[DFT-r2SCAN] Ag2MgSnS4 [#111], neutral vacancy on the sulfur sublattice, sulfur-rich environment: defect formation energy without geometry optimisation = 2.77 eV, change in net magnetisation = 0.0 μ_B
[DFT-r2SCAN] LiGaS2 [#38]: mean atomic volume = 19.9 Å^3/atom [lab value: LiGaS2 (Pna21): volume 20.01 Å³/atom (diffraction)]
[DFT-r2SCAN] In2C [#3]: mean atomic volume = 21.6 Å^3/atom
[DFT-r2SCAN] Pu2CuSi2 [#12]: mean atomic volume = 19.6 Å^3/atom
[vdW-DF3-opt1] Ta3TiW4 [#123]: formation energy from the elements = -0.06 eV/atom
[r2SCAN+rVV10] ordered AgI0.5Br0.5 [#122]: ΔE_hull = 49 meV/atom, cohesive energy E_c = 2.62 eV/atom, crystal density = 5.48 g/cc, formation energy per atom including spin-orbit coupling = -0.292 eV/atom
[DFT-r2SCAN] Sr2Ir2GaSn3 [Cm]: gallium electric field gradient (V_zz) = 10.8 ×10²¹ V/m², η_Q(Ga) = 0.04, Ga quadrupolar coupling magnitude = 44.6 MHz, position of the highest-frequency peak in the gallium NQR spectrum = 22.3 MHz
[HSE06 with spin–orbit coupling] B4C [#8], valence-band holes: (S²σ/τ)_max at room temperature subject to abs(S) ≥ 100 μV/K = 3.7 ×10¹⁰ W/(m K² s), (S²σ/τ)_max at T = 600 K subject to abs(S) ≥ 100 μV/K = 31 ×10¹⁰ W/(m K² s)
[r2SCAN+U] Mn2Pt2O7 [Fd-3m]: manganese electric field gradient (V_zz) = 1.75 ×10²¹ V/m², η_Q(Mn) = 0.00, Mn quadrupolar coupling magnitude = 13.9 MHz, position of the highest-frequency peak in the manganese NQR spectrum = 4.18 MHz
[DFT-r2SCAN] Mg3RhPt2In3 [#189]: indium electric field gradient (V_zz) = -8.98 ×10²¹ V/m², η_Q(In) = 0.37, In quadrupolar coupling magnitude = 168 MHz, position of the highest-frequency peak in the indium NQR spectrum = 27.6 MHz
[r2SCAN+U] Ti2V2O7 [C2/m] (remark: has imaginary modes): most negative vibrational frequency of the lattice = -88 cm^-1, maximum phonon wavenumber = 1016 cm^-1, highest longitudinal-optic mode frequency at the Brillouin zone centre = 1016 cm^-1
[PBE0] β-Ga2O3 [C2/m], Be on Ga's site next to interstitial Li: (+/0) CTL above the VBM = 0.91 eV
[DFT-r2SCAN] TlCoPaS3 [#63] (remark: may be too low, without LO-TO splitting): maximum phonon wavenumber = 319 cm^-1
[DFT-r2SCAN] Pd2Bi2Te [Cmc21]: ρλ along the worst axis = 43.7 ×10⁻¹⁶ Ω m²
[r2SCAN+U] CaNiSiO4·H2O [Cc]: hole effective density of states (Nv) at room temperature = 5.3e+20 per cm³, separation of the two highest valence bands in the VBM spin channel = 0.06 eV, energy spacing ΔE between the α- and β-spin valence-band tops = 0.02 eV
[DFT-r2SCAN] V5MoAl2 [P-4m2]: bulk modulus B = 178 GPa